DFT results

- Sc12Mg3Hf (P4/mmm): r²SCAN highest spin moment in any atom-centred sphere 0.53 μ_B
- β-Ga₂O₃/β-Al₀.₇₅In₀.₅Ga₀.₇₅O₃ heterostructure on a (−201) β-Ga₂O₃ substrate: a dielectric-dependent hybrid with spin–orbit coupling conduction band offset Ec(β-Al₀.₇₅In₀.₅Ga₀.₇₅O₃) − Ec(β-Ga₂O₃) 0.180 eV, calculated Eg(β-Ga₂O₃) 5.05 eV, calculated Eg(β-Al₀.₇₅In₀.₅Ga₀.₇₅O₃) 4.97 eV
- FeMgO₄Sc (Imma, No. 74): r²SCAN+U splitting between the top valence band and the next same-spin band 0.00 eV
- La₂O₈RhRu (P-1, No. 2): r²SCAN electron effective mass mn* (density of states) 17 m_e, Nc at 300 K 1.8e+21 per cm³, energy distance to the next-lowest conduction band with the same spin orientation 0.00 eV, hole mass 5.9 m_e, valence-band density-of-states effective mass 4.7 m_e, 300 K effective density of valence-band states NV 2.5e+20 per cm³
- PdRb₂SSe (Imm2, No. 44): r²SCAN0 calculated minimum direct band gap 3.534 eV
- TiZnIn2 (P4/mmm): r²SCAN+SOC average DOS within approximately ±0.4 eV of the Fermi level 0.353 states/eV per atom
- AlPt₄Sr₂Zn₃ (P-4m2, No. 115): HSE06 single-crystal elastic constant C33 143.1 GPa, single-crystal elastic constant C44 30.34 GPa, Poisson's ratio (Voigt–Reuss–Hill average) 0.357
- Nb₆PdV (I4/mmm, No. 139): r²SCAN Nb–Nb nearest-neighbor distance 2.78 Å, Nb–Pd nearest-neighbor distance 2.81 Å, Nb–V nearest-neighbor distance 2.81 Å
- Po₂SrTl₂ (R-3m, No. 166): r²SCAN+rVV10 shifted to the HSE06 gap ordinary index no at 589 nm (E ⊥ c) 4.33, refractive index along the c axis at 589 nm 3.94
- Nb2Co3Zn (P63/mmc): r²SCAN with spin–orbit coupling orbital moment μL of Nb for spins parallel to the c axis -0.010 μ_B, orbital moment μL of Co for spins parallel to the c axis 0.074 μ_B, orbital contribution to the Co magnetic moment with spins oriented along the a axis 0.085 μ_B
- Te₇Y₆Zr (R-3, No. 148): r²SCAN+rVV10 volume per atom 28.4 Å^3/atom
- Co2Ni3Pt4 (C2/m): r²SCAN mean Bader charge on cobalt atoms 0.40 e, mean Bader charge on nickel atoms 0.31 e, mean Bader charge on platinum atoms -0.43 e
- ErRh4B4 (P42/nmc): r²SCAN Er 5d PDOS at EF (states/eV/Er atom) 0.55, Rh 4d PDOS at EF (states/eV/Rh atom) 0.54, B 2p PDOS at EF (states/eV/B atom) 0.26
- monoclinic hafnium oxide, tantalum incorporated on the hafnium sublattice paired with carbon incorporated on the oxygen sublattice (Ta_Hf–C_O): HSE06 (remark: C_O–Ta_Hf(+7) may not be converged; the host may rearrange around C_O–Ta_Hf(+5); C_O–Ta_Hf(+5) may not be converged) (+7/+5) thermodynamic transition level above the valence band edge 1.49 eV, (+7/+5) thermodynamic transition level below the conduction band edge 4.20 eV
- Ti5Rh3 (Im-3m): r²SCAN unscreened Drude plasma energy 3.62 eV, energy of the lowest plasmon mode 10.32 eV, plasmonic figure of merit −ε′/ε″ at 633 nm 0.56, absorptance averaged over the solar spectrum in the opaque limit 35 %, T_lum (film thickness 10 nm) 24 %, interband ε2 averaged over 800–2500 nm 59
- Zn2SnGeN4 (Pc), (010) surface: r²SCAN+rVV10 valence band maximum below the vacuum level 5.65 eV
- Al₂BaGeS₆ (P1, No. 1): r²SCAN absolute value of the nuclear quadrupole coupling constant of germanium 7.63 MHz, position of the highest-frequency peak in the germanium NQR spectrum 1.25 MHz
- NpO₆ScZn (P-31c, No. 163): r²SCAN formation energy relative to the convex hull 111 meV atom⁻¹, atomization energy per atom 5.66 eV atom⁻¹, D_calc 6.73 g/cm³, E_form (SOC) -2.713 eV atom⁻¹
- BiNaO₄Rh (Imma, No. 74): HSE06 calculated SOC-corrected band gap 0.00 eV
- Co₆InN₃ (Pmmm, No. 47): r²SCAN volume per atom 11.1 Å^3/atom
- CoIr₁₂Ni₂ (I4/m, No. 87): PBEsol net spin moment 0.13 μB/atom
- Co₂NbTa₃ (Fmm2, No. 42): PBEsol average DOS within approximately ±0.2 eV of the Fermi level 0.840 states/eV per atom, modulus of rigidity (Hill average) 81.12 GPa, isotropic Young's modulus in the Voigt–Reuss–Hill (VRH) scheme 218.2 GPa, Poisson's ratio (Voigt–Reuss–Hill average) 0.345, longitudinal sound velocity vl (polycrystalline) 4.972 km s⁻¹, S-wave velocity of the polycrystalline material 2.421 km s⁻¹
- InLaTe₃Zn (Cmcm, No. 63): r²SCAN+rVV10 slope of Eg versus pressure -149 meV/GPa, calculated volumetric deformation potential of the energy gap 3.58 eV, calculated dE_g^dir/d ln V 2.82 eV, bulk modulus 24.1 GPa
- C₃H₇N₄Cl (C2/c, No. 15): r²SCAN+rVV10 formation energy relative to the convex hull 298 meV atom⁻¹, atomization energy per atom 4.10 eV atom⁻¹, D_calc 1.59 g/cm³
- F₁₅ScZr₃ (R-3c, No. 167): HSE06 calculated Eg (direct) 7.90 eV, calculated SOC-corrected band gap 7.89 eV
- Mn₂O₃ (manganese(III) oxide) (R-3c, No. 167): HSE06 highest spin magnetic moment among all atomic sites 3.532 μ_B; vs measured: Mn2O3 (Pbca): ordered moment = 4.2 μB (for Mn, 2 K, neutron powder diffraction)
- AgCdCsO₂ (C2/m, No. 12): PBEsol formation enthalpy -0.81 eV atom⁻¹
- CsHS (cesium hydrosulfide) (P2₁/m, No. 11): r²SCAN static dielectric constant κ 6.5
- amorphous Al₄₂.₈₆N₁₄.₂₉O₄₂.₈₆ (at.%), gallium incorporated on the aluminum site (Ga_Al), mean over sites: HSE06 (remark: this method failed its lab check in oxides; a learned potential made the glass) (-1/-2) thermodynamic transition level above the valence band edge 3.10 eV, (-1/-2) thermodynamic transition level below the conduction band edge 1.47 eV, (0/-2) thermodynamic transition level above the valence band edge 3.97 eV, (0/-2) thermodynamic transition level below the conduction band edge 0.60 eV
- chromium vanadate-III: r²SCAN+U and HSE06 ν of the strongest IR band 655 cm^-1, IIR of the strongest band 2099 km/mol, summed IR intensity ΣI_IR 6203 km/mol, maximum polar-mode LO frequency ωLO 1017 cm^-1
- F-43m CdTe(110) on Cmcm InI(010), fit 2: r²SCAN+rVV10 with HSE06 band edges valence band offset Ev(CdTe) − Ev(InI) -0.552 eV, conduction band offset Ec(CdTe) − Ec(InI) -0.677 eV
- nickel(111)/zircon-structured zirconium silicate (101) stack: r²SCAN+rVV10 (remark: this method failed a lab check: a work of adhesion's change between two substrates) separation work 1.46 J/m², W_adh (upper limit 2 × metal surface energy) 1.46 J/m², contact angle (CA) 114 degrees